r2SCAN gives MgMnNi4Au2N2 in I4/mmm, no. 139 (remark: not the ground state) an atomic volume of 11.7 Å^3/atom.
In the lab, AlAs (F-43m) at ambient pressure shows a volume of 22.67 Å³/atom (diffraction). PBEsol gives zinc-blende aluminium arsenide in F-43m (at 6 GPa) an atomic volume of 21.3 Å^3/atom.
r2SCAN predicts that KMg$_{3}$ZnPAs$_{2}$ in Pmm2 has an atomic volume of 23.7 Å^3/atom.
When Cs3AlF6 (Fm-3m) is measured, the volume is 20.26 Å³/atom (diffraction). PET-MAD-S 1.6 (machine-learned potential) gives caesium hexafluoroaluminate (Cs$_{3}$AlF$_{6}$) in I4/mmm an atomic volume of 20.0 Å^3/atom.
HSE06+D3 predicts that ordered InTe$_{0.5}$S$_{0.5}$ in R3m has an atomic volume of 31.6 Å^3/atom.
PBEsol gives MnCo$_{2}$Pb in Fm-3m an atomic volume of 13.5 Å^3/atom.
In experiments on Nd3NbO7 (Cmcm), the volume is 14.20 Å³/atom (diffraction). r2SCAN predicts that weberite-type Nd$_{3}$NbO$_{7}$ in Cmcm has an atomic volume of 14.3 Å^3/atom.
r2SCAN predicts that SrAgAl in P-6m2 has an atomic volume of 26.8 Å^3/atom.
r2SCAN predicts that BaInF5 in No. 14 has an atomic volume of 16.2 Å^3/atom.
rev-vdW-DF2 predicts that ZrNiAs in Cmcm (-0.8% biaxial strain in the (001) plane) has an atomic volume of 16.8 Å^3/atom.
r2SCAN predicts that RhNi$_{4}$ in I4/mmm (+1% biaxial strain in the (001) plane) has an atomic volume of 11.4 Å^3/atom.
r2SCAN predicts that Y$_{6}$Ir$_{2}$Sn in Immm has an atomic volume of 26.4 Å^3/atom.
PBEsol gives Y$_{2}$Sc$_{2}$InN$_{5}$ in Immm an atomic volume of 12.8 Å^3/atom.
r2SCAN gives TaAuZn2 in P4mm an atomic volume of 15.6 Å^3/atom.
r2SCAN gives Y27NiB53 in P-6m2 an atomic volume of 12.2 Å^3/atom.
r2SCAN predicts that Au$_{4}$In$_{2}$Ge in P-1 has an atomic volume of 21.1 Å^3/atom.